DFT results

Task: estimate the r2SCAN+rVV10 result for non-crystalline Hf0.57Ti0.24Al0.11Si0.08O1.945 (remark: a learned potential made the glass).
Answer: vibrational entropy at 300 K 2.19 k_B per atom and zero-point energy 75.0 meV/atom

Task: estimate the r2SCAN result for orthorhombic KCu(CO3)F (Pmc21).
Answer: isochoric heat capacity (50 K) 28.7 J/(mol K), isochoric heat capacity (100 K) 67.9 J/(mol K), isochoric heat capacity (200 K) 105.7 J/(mol K), isochoric heat capacity (298 K) 123.9 J/(mol K), isochoric heat capacity (600 K) 151.9 J/(mol K) and isochoric heat capacity (1000 K) 164.5 J/(mol K)

Q: What does r2SCAN give for RuIrGa2 (P4/mmm)?
A: The energy above hull is 17 meV/atom, the cohesive energy is 5.22 eV/atom, the states at Fermi level is 0.26 per eV per atom, the unenhanced Sommerfeld coefficient is 2.44 mJ/(mol K²), the density is 13.21 g/cm³ and the formation energy with spin-orbit coupling is -0.428 eV/atom.

Q: What does PBEsol+DMFT give for NiPdAuZn (Pmmm)?
A: The electronic heat capacity coefficient γ is 19.292 mJ/(mol K²).

Task: estimate the r2SCAN result for orthorhombic PrGeSi (Imma).
Answer: energy above hull 47 meV/atom, states at Fermi level 0.37 per eV per atom, unenhanced Sommerfeld coefficient 2.61 mJ/(mol K²) and density 6.00 g/cm³

Task: estimate the r2SCAN result for orthorhombic SrGa4S7 (Pmn21).
Answer: vibrational entropy (50 K) 46 J/(mol K), vibrational entropy (100 K) 126 J/(mol K), vibrational entropy (200 K) 264 J/(mol K), vibrational entropy (298 K) 366 J/(mol K), vibrational entropy (600 K) 563 J/(mol K) and vibrational entropy (1000 K) 713 J/(mol K)

Q: What does r2SCAN give for cubic Ag2Bi (Fd-3m)?
A: The energy above hull is 105 meV/atom, the cohesive energy is 2.57 eV/atom, the states at Fermi level is 0.29 per eV per atom, the unenhanced Sommerfeld coefficient is 2.04 mJ/(mol K²), the density is 10.85 g/cm³ and the formation energy with spin-orbit coupling is 0.133 eV/atom.

Task: estimate the r2SCAN result for W5RuIr6 (Immm).
Answer: energy above hull 53 meV/atom, cohesive energy 7.67 eV/atom, states at Fermi level 0.50 per eV per atom, unenhanced Sommerfeld coefficient 14.0 mJ/(mol K²), density 20.44 g/cm³ and formation energy with spin-orbit coupling -0.262 eV/atom

Q: What does r2SCAN, harmonic, at constant volume give for rhombohedral Zn3TeO6 (R3)?
A: The harmonic heat capacity at 298 K by r2SCAN is 192 J/(mol K).

Task: estimate the r2SCAN result for cubic Cu3SbSe4 (P-43m).
Answer: energy above hull 0.0 meV/atom, cohesive energy 3.27 eV/atom, states at Fermi level 0.26 per eV per atom, unenhanced Sommerfeld coefficient 4.96 mJ/(mol K²), density 5.76 g/cm³ and formation energy with spin-orbit coupling -0.229 eV/atom
When Cu3SbSe4 (I-42m) is measured, the formation enthalpy is -178 kJ/mol (at 298 K, by electromotive force measurements). When Cu3SbSe4 (sphalerite) is measured, the density is 6 g/cm³ (experimental).

Q: What does r2SCAN+U give for Cu3MnO6 (Cmmm)?
A: The energy above hull is 162 meV/atom, the states at Fermi level is 0.19 per eV per atom, the unenhanced Sommerfeld coefficient is 4.5 mJ/(mol K²) and the density is 5.72 g/cm³.

Q: What does r2SCAN give for tetragonal LaRhPtGe2 (P4/nmm)?
A: The energy above hull is 0.0 meV/atom, the cohesive energy is 5.59 eV/atom, the states at Fermi level is 0.39 per eV per atom, the unenhanced Sommerfeld coefficient is 4.60 mJ/(mol K²), the density is 10.17 g/cm³ and the formation energy with spin-orbit coupling is -1.023 eV/atom.

Q: What does r2SCAN give for Ca5Au10Cd2 (Cmce)?
A: The energy above hull is 0.0 meV/atom, the cohesive energy is 3.46 eV/atom, the states at Fermi level is 0.23 per eV per atom, the unenhanced Sommerfeld coefficient is 9.4 mJ/(mol K²), the density is 10.97 g/cm³ and the formation energy with spin-orbit coupling is -0.702 eV/atom.

Task: estimate the r2SCAN result for CaBi2NpO8 (Cmmm).
Answer: energy above hull 70 meV/atom, cohesive energy 4.92 eV/atom, states at Fermi level 0.15 per eV per atom, unenhanced Sommerfeld coefficient 4.3 mJ/(mol K²), density 7.56 g/cm³ and formation energy with spin-orbit coupling -2.046 eV/atom

Q: What does r2SCAN give for orthorhombic La4O4Se2S (Amm2)?
A: The vibrational entropy (50 K) is 34 J/(mol K), the vibrational entropy (100 K) is 107 J/(mol K), the vibrational entropy (200 K) is 234 J/(mol K), the vibrational entropy (298 K) is 327 J/(mol K), the vibrational entropy (600 K) is 507 J/(mol K) and the vibrational entropy (1000 K) is 645 J/(mol K).

Task: estimate the r2SCAN result for orthorhombic TaRh2 (Pnma).
Answer: vibrational entropy (50 K) 10.2 J/(mol K), vibrational entropy (100 K) 36.9 J/(mol K), vibrational entropy (200 K) 79.5 J/(mol K), vibrational entropy (298 K) 107.4 J/(mol K), vibrational entropy (600 K) 158.4 J/(mol K) and vibrational entropy (1000 K) 196.5 J/(mol K)

Task: estimate the r2SCAN result for Co4InSb12 (Im-3).
Answer: energy above hull 60 meV/atom, cohesive energy 3.14 eV/atom, states at Fermi level 0.40 per eV per atom, unenhanced Sommerfeld coefficient 16.0 mJ/(mol K²), density 7.90 g/cm³ and formation energy with spin-orbit coupling -0.088 eV/atom

Task: estimate the r2SCAN result for tetragonal Cr3Pd12Zn (P4/mmm).
Answer: energy above hull 7 meV/atom, cohesive energy 4.02 eV/atom, states at Fermi level 1.22 per eV per atom, unenhanced Sommerfeld coefficient 45.9 mJ/(mol K²) and density 10.6 g/cm³

Task: estimate the r2SCAN result for hexagonal LiPd6Si4 (P-6m2).
Answer: energy above hull 0.0 meV/atom, cohesive energy 4.71 eV/atom, states at Fermi level 0.22 per eV per atom, unenhanced Sommerfeld coefficient 5.7 mJ/(mol K²) and density 7.73 g/cm³

Q: What does PBEsol+DMFT give for MoP (P-6m2) (+1.5% biaxial strain in the (11-20) plane)?
A: The electronic heat capacity coefficient γ is 2.056 mJ/(mol K²).
In the lab, MoP (P-6m2) shows a Sommerfeld coefficient of 2.38 mJ/(mol K²) (from the heat capacity, on a single crystal).

Q: What does r2SCAN give for orthorhombic FeRu6Ga5 (Cmmm)?
A: The energy above hull is 1 meV/atom, the cohesive energy is 5.02 eV/atom, the states at Fermi level is 0.79 per eV per atom, the unenhanced Sommerfeld coefficient is 22.4 mJ/(mol K²) and the density is 10.46 g/cm³.

Q: What does PBEsol give for bcc V?
A: The mean linear thermal expansion coefficient at 300 K is 8.135 10⁻⁶/K, the mean Grüneisen parameter at 300 K is 1.541, the heat capacity at constant pressure at 300 K is 24.59 J/(mol K) and the entropy at 298.15 K is 30.00 J/(mol K).
Experiment gives V (Im-3m) a linear thermal expansion coefficient of 8 10⁻⁶/K (293 to 373 K), a Grüneisen parameter of 1.29 (at normal volume (V/V0 = 1)), a heat capacity of 25.5 J/(mol K) (273 to 373 K, mean over range) and a standard entropy of 29 J/(mol K) (298 K).

Task: estimate the r2SCAN result for B19 Ti2NiCu (Pmm2).
Answer: energy above hull 50 meV/atom, cohesive energy 4.70 eV/atom, states at Fermi level 0.54 per eV per atom, unenhanced Sommerfeld coefficient 5.04 mJ/(mol K²) and density 6.62 g/cm³

Task: estimate the PBEsol+DMFT result for VTe2 (P63mc).
Answer: electronic heat capacity coefficient γ 15.549 mJ/(mol K²)

Task: estimate the a learned potential, harmonic, on a structure that the potential relaxed and DFT didn't result for monoclinic ordered BeSiAs1.5P0.5 (C2).
Answer: ratio of the lowest phonon gap's upper edge to its lower (1 if there is no gap) by a learned potential 1.03, zero-point energy by a learned potential 61.6 meV per atom and vibrational entropy at 298 K by a learned potential 82.0 J/(mol K)

Q: What does PBEsol+DMFT give for tetragonal CoPt5 (P4/mmm)?
A: The electronic heat capacity coefficient γ is 70.50 mJ/(mol K²).

Q: What does r2SCAN give for Fe2Si (P4/mmm)?
A: The energy above hull is 83 meV/atom, the cohesive energy is 4.82 eV/atom, the states at Fermi level is 0.46 per eV per atom, the unenhanced Sommerfeld coefficient is 3.27 mJ/(mol K²) and the density is 7.26 g/cm³.
When Fe2Si (phase not stated) is measured, the density is 7 g/cm³.

Q: What does r2SCAN give for tetragonal AgGaTe2 (P-4m2)?
A: The lowest optical phonon at the zone centre (negative if imaginary) is 39.78 cm⁻¹, the mean linear thermal expansion coefficient at 300 K is 7.937 10⁻⁶/K, the mean Grüneisen parameter at 300 K is 0.841, the heat capacity at constant pressure at 300 K is 97.36 J/(mol K) and the entropy at 298.15 K is 179.60 J/(mol K).
In the lab, AgGaTe2 (I-42d) shows a standard entropy of 186.8 J/(mol K) (298 K, EMF). In the lab, AgGaTe2 (chalcopyrite, I-42d) shows a linear thermal expansion coefficient of 9.12 10⁻⁶/K (301 K, average over axes, X-ray powder diffraction).

Q: What does r2SCAN+rVV10 give for amorphous Al66Mg22Zr12 oxide (remark: a learned potential made the glass)?
A: The vibrational entropy at 300 K is 1.76 k_B per atom and the zero-point energy is 84.7 meV/atom.

Q: What does r2SCAN give for AgCuRhO4 (Imma)?
A: The energy above hull is 77 meV/atom, the cohesive energy is 3.99 eV/atom, the states at Fermi level is 0.44 per eV per atom, the unenhanced Sommerfeld coefficient is 7.28 mJ/(mol K²) and the density is 6.76 g/cm³.

Q: What does r2SCAN give for hexagonal YPt2B (P6222)?
A: The isochoric heat capacity (50 K) is 34.0 J/(mol K), the isochoric heat capacity (100 K) is 60.0 J/(mol K), the isochoric heat capacity (200 K) is 78.4 J/(mol K), the isochoric heat capacity (298 K) is 86.8 J/(mol K), the isochoric heat capacity (600 K) is 95.6 J/(mol K) and the isochoric heat capacity (1000 K) is 98.4 J/(mol K).

Q: What does r2SCAN give for cubic ordered Ta0.5Nb0.5Mn2 (F-43m)?
A: The energy above hull is 52 meV/atom, the cohesive energy is 4.57 eV/atom, the states at Fermi level is 0.90 per eV per atom, the unenhanced Sommerfeld coefficient is 6.36 mJ/(mol K²), the density is 9.75 g/cm³ and the formation energy with spin-orbit coupling is -0.025 eV/atom.